Simulation summary

BaSr7Mo8O24 (P2); r2SCAN+U; volume: 12.9 Å³ per atom
rhombohedral USr3S6 (R-3c); r2SCAN+rVV10; volume: 26.9 Å³ per atom
monoclinic BeAcBrF4 (C2/m); r2SCAN; volume: 18.3 Å³ per atom
Mo2CrTaN4 (P-3m1); TM; volume: 9.8 Å³ per atom
monoclinic C13H22O2 (Cc); r2SCAN+rVV10; volume: 7.8 Å³ per atom
tetragonal ZnPt2Fe (P4/mmm); LDA; volume: 13.3 Å³ per atom
monoclinic WScAs3 (C2/m); r2SCAN+rVV10; volume: 20.2 Å³ per atom
trigonal Pu2NaCs3Br9 (P-3m1); r2SCAN+U; volume: 39.3 Å³ per atom
monoclinic SmTl2P2S7 (C2/c); r2SCAN+rVV10; volume: 24.9 Å³ per atom
tetragonal Ga2LiNaS4 (I-4); GAM; volume: 22.6 Å³ per atom
tetragonal PdMgLaGe2 (I-4m2); r2SCAN; volume: 20.3 Å³ per atom
monoclinic Ti3Hf2ScN6 (C2/m); r2SCAN; volume: 10.5 Å³ per atom
monoclinic PbZnNa2SeS3 (Cm); r2SCAN; volume: 26.5 Å³ per atom
B2 AgSc (Pm-3m), +1% biaxial strain in the (001) plane; r2SCAN; volume: 20.1 Å³ per atom [measured: unstrained AgSc (Pm-3m): volume 19.86 Å³/atom (diffraction)]
tetragonal In2AuRh2 (P4/mbm); r2SCAN; volume: 17.6 Å³ per atom
Si3GeC2 (Cmc21), -0.5% uniaxial strain along [100]; r2SCAN; volume: 13.1 Å³ per atom